Calculated properties

Hg₂Mo₂O₇ in P1̄ was studied in r2SCAN, where its band gap pressure coefficient equals -112 meV/GPa, its computed ∂Eg/∂(ln V) equals 4.14 eV, its computed change in the smallest direct energy gap per unit volumetric strain equals 3.73 eV and its bulk modulus B equals 37.0 GPa.
Hg₂PCl₂ in C2/m was studied in r2SCAN+rVV10, where its band gap pressure coefficient equals 37.9 meV/GPa, its computed ∂Eg/∂(ln V) equals -2.15 eV, its computed change in the smallest direct energy gap per unit volumetric strain equals -4.23 eV and its bulk modulus B equals 56.7 GPa.
Ca₆NiN₅ in P6₃/mcm was studied in r2SCAN, where its band gap pressure coefficient equals -7.1 meV/GPa, its computed ∂Eg/∂(ln V) equals 0.60 eV, its computed change in the smallest direct energy gap per unit volumetric strain equals 0.40 eV, its slope of ln(magnetic moment) vs. ln(volume) equals 0.16 and its bulk modulus B equals 84.8 GPa.
Within r2SCAN+rVV10, SrYMnSe₄ in P2₁/m is found to have a band gap pressure coefficient of -20.9 meV/GPa, a computed ∂Eg/∂(ln V) of 0.99 eV, a computed change in the smallest direct energy gap per unit volumetric strain of 1.03 eV, a slope of ln(magnetic moment) vs. ln(volume) of 0.15 and a bulk modulus B of 47.2 GPa.
Within r2SCAN+U, ZnNiAs2O7 in P21/c is found to have a band gap pressure coefficient of 21.7 meV/GPa, a computed ∂Eg/∂(ln V) of -2.35 eV, a computed change in the smallest direct energy gap per unit volumetric strain of -3.00 eV, a slope of ln(magnetic moment) vs. ln(volume) of 0.01 and a bulk modulus B of 108 GPa.
C16H14N2OS in P21 was studied in r2SCAN+rVV10, where its band gap pressure coefficient equals -94.6 meV/GPa, its computed ∂Eg/∂(ln V) equals 1.10 eV, its computed change in the smallest direct energy gap per unit volumetric strain equals 1.09 eV and its bulk modulus B equals 11.6 GPa.
CuCrO₄ in C2/c was studied in r2SCAN, where its band gap pressure coefficient equals 40.4 meV/GPa, its computed ∂Eg/∂(ln V) equals -0.46 eV, its computed change in the smallest direct energy gap per unit volumetric strain equals -0.40 eV, its slope of ln(magnetic moment) vs. ln(volume) equals 0.03 and its bulk modulus B equals 11.5 GPa.
InTa(PO₄)₂ in C2/m was studied in r2SCAN, where its band gap pressure coefficient equals -194 meV/GPa, its computed ∂Eg/∂(ln V) equals 4.46 eV, its computed change in the smallest direct energy gap per unit volumetric strain equals 5.00 eV and its bulk modulus B equals 23.0 GPa.
Within r2SCAN, Pr₂Ru₂O₇ in Fd3̄m (remark: 4f levels left out; 4f moments left out) is found to have a band gap pressure coefficient of -2.5 meV/GPa, a computed ∂Eg/∂(ln V) of 0.50 eV, a computed change in the smallest direct energy gap per unit volumetric strain of 0.11 eV, a slope of ln(magnetic moment) vs. ln(volume) of 0.51 and a bulk modulus B of 197 GPa.
AlCr₅S₈ in F4̄3m was studied in r2SCAN, where its band gap pressure coefficient equals -32.2 meV/GPa, its computed ∂Eg/∂(ln V) equals 3.08 eV, its computed change in the smallest direct energy gap per unit volumetric strain equals -1.07 eV, its slope of ln(magnetic moment) vs. ln(volume) equals 0.31 and its bulk modulus B equals 95.5 GPa.
Within r2SCAN+rVV10, Sb₄Se₃S₃ in Pmc2₁ is found to have a band gap pressure coefficient of -33.2 meV/GPa, a computed ∂Eg/∂(ln V) of 0.90 eV, a computed change in the smallest direct energy gap per unit volumetric strain of 0.14 eV and a bulk modulus B of 27.2 GPa.
Within r2SCAN+U, AgCoF₄ in Cmmm is found to have a band gap pressure coefficient of -77.7 meV/GPa, a computed ∂Eg/∂(ln V) of 5.36 eV, a computed change in the smallest direct energy gap per unit volumetric strain of 5.30 eV, a slope of ln(magnetic moment) vs. ln(volume) of 0.08 and a bulk modulus B of 69.0 GPa.
RhTaO4 in I41md was studied in r2SCAN, where its band gap pressure coefficient equals 6.8 meV/GPa, its computed ∂Eg/∂(ln V) equals -1.69 eV, its computed change in the smallest direct energy gap per unit volumetric strain equals -1.52 eV and its bulk modulus B equals 250 GPa.
Within r2SCAN, Nb2Co2AlBi in I-42d is found to have a band gap pressure coefficient of 2.2 meV/GPa, a computed ∂Eg/∂(ln V) of -0.35 eV, a computed change in the smallest direct energy gap per unit volumetric strain of -0.49 eV and a bulk modulus B of 159 GPa.
Within r2SCAN+rVV10, Mg₂HgZn₂Se₅ in I4̄m2 is found to have a band gap pressure coefficient of 52.1 meV/GPa, a computed ∂Eg/∂(ln V) of -2.99 eV, a computed change in the smallest direct energy gap per unit volumetric strain of -2.99 eV and a bulk modulus B of 57.5 GPa.
Within r2SCAN+U, MnO(SeO4) in C2/c is found to have a band gap pressure coefficient of 48.6 meV/GPa, a computed ∂Eg/∂(ln V) of -3.78 eV, a computed change in the smallest direct energy gap per unit volumetric strain of -3.71 eV, a slope of ln(magnetic moment) vs. ln(volume) of 0.21 and a bulk modulus B of 77.8 GPa.
Experimentally, V2O3 (R-3c) has a bulk modulus of 175 GPa (powder, X-ray diffraction under hydrostatic compression). V₂O₃ in P1 was studied in r2SCAN+U, where its band gap pressure coefficient equals -1.5 meV/GPa, its computed ∂Eg/∂(ln V) equals 0.32 eV, its slope of ln(magnetic moment) vs. ln(volume) equals 0.31 and its bulk modulus B equals 216 GPa.
Within r2SCAN, Bi₂Pt₂O₇ in Fd3̄m is found to have a band gap pressure coefficient of 4.7 meV/GPa, a computed ∂Eg/∂(ln V) of -0.94 eV, a computed change in the smallest direct energy gap per unit volumetric strain of -1.08 eV and a bulk modulus B of 199 GPa.
Within r2SCAN+rVV10, KSrAs in Pnma is found to have a band gap pressure coefficient of 156 meV/GPa, a computed ∂Eg/∂(ln V) of -3.90 eV, a computed change in the smallest direct energy gap per unit volumetric strain of -3.90 eV and a bulk modulus B of 24.9 GPa.
Within r2SCAN, TiRuRhAl in F4̄3m is found to have a band gap pressure coefficient of 2.9 meV/GPa, a computed ∂Eg/∂(ln V) of -0.65 eV, a computed change in the smallest direct energy gap per unit volumetric strain of -0.85 eV and a bulk modulus B of 226 GPa.
Tm2ZnS4 in Pnma was studied in r2SCAN (remark: 4f levels left out), where its band gap pressure coefficient equals -25.5 meV/GPa, its computed ∂Eg/∂(ln V) equals 1.90 eV, its computed change in the smallest direct energy gap per unit volumetric strain equals 1.90 eV and its bulk modulus B equals 74.7 GPa.
Within r2SCAN+rVV10, BaCu₂SnSe₃S in P1 is found to have a band gap pressure coefficient of 66.7 meV/GPa, a computed ∂Eg/∂(ln V) of -2.35 eV, a computed change in the smallest direct energy gap per unit volumetric strain of -2.35 eV and a bulk modulus B of 35.3 GPa.
Within r2SCAN, Li2PbTa2O7 in I4/mmm is found to have a band gap pressure coefficient of 17.2 meV/GPa, a computed ∂Eg/∂(ln V) of -1.64 eV, a computed change in the smallest direct energy gap per unit volumetric strain of 0.31 eV and a bulk modulus B of 95.2 GPa.
Within r2SCAN+rVV10, Ca₂Bi in I4/mmm is found to have a band gap pressure coefficient of -26.0 meV/GPa, a computed ∂Eg/∂(ln V) of 0.91 eV, a computed change in the smallest direct energy gap per unit volumetric strain of 1.80 eV and a bulk modulus B of 35.1 GPa.
Within r2SCAN, La3Ga5SnO14 in P321 is found to have a band gap pressure coefficient of 38.6 meV/GPa, a computed ∂Eg/∂(ln V) of -5.27 eV, a computed change in the smallest direct energy gap per unit volumetric strain of -5.10 eV and a bulk modulus B of 137 GPa.
triclinic K₂Mo₄O₁₃ was studied in r2SCAN, where its band gap pressure coefficient equals -13.3 meV/GPa, its computed ∂Eg/∂(ln V) equals 0.37 eV, its computed change in the smallest direct energy gap per unit volumetric strain equals 0.33 eV and its bulk modulus B equals 27.9 GPa.
Within r2SCAN+rVV10, RuOF₂ in Pca2₁ is found to have a band gap pressure coefficient of -10.7 meV/GPa, a computed ∂Eg/∂(ln V) of 0.63 eV, a computed change in the smallest direct energy gap per unit volumetric strain of 0.52 eV, a slope of ln(magnetic moment) vs. ln(volume) of 0.31 and a bulk modulus B of 58.7 GPa.
double perovskite Sr₂ErRuO₆ was studied in r2SCAN (remark: 4f levels left out; 4f moments left out), where its band gap pressure coefficient equals -4.9 meV/GPa, its computed ∂Eg/∂(ln V) equals 0.76 eV, its computed change in the smallest direct energy gap per unit volumetric strain equals 0.66 eV, its slope of ln(magnetic moment) vs. ln(volume) equals 0.11 and its bulk modulus B equals 155 GPa.
GeSi in C2/m was studied in r2SCAN, where its band gap pressure coefficient equals 12.8 meV/GPa, its computed ∂Eg/∂(ln V) equals -1.02 eV, its computed change in the smallest direct energy gap per unit volumetric strain equals -0.16 eV and its bulk modulus B equals 79.9 GPa.
Within r2SCAN+rVV10, IO₃ in P1̄ is found to have a band gap pressure coefficient of 6.3 meV/GPa, a computed ∂Eg/∂(ln V) of -0.26 eV, a computed change in the smallest direct energy gap per unit volumetric strain of -0.20 eV and a bulk modulus B of 40.9 GPa.
ScRhF₆ in R3̄ was studied in r2SCAN, where its band gap pressure coefficient equals 28.7 meV/GPa, its computed ∂Eg/∂(ln V) equals -0.65 eV, its computed change in the smallest direct energy gap per unit volumetric strain equals -1.23 eV and its bulk modulus B equals 22.5 GPa.
Within r2SCAN+rVV10, SrV₂O₂F₈ in C2/m is found to have a band gap pressure coefficient of -62.9 meV/GPa, a computed ∂Eg/∂(ln V) of 1.85 eV, a computed change in the smallest direct energy gap per unit volumetric strain of 1.85 eV and a bulk modulus B of 29.4 GPa.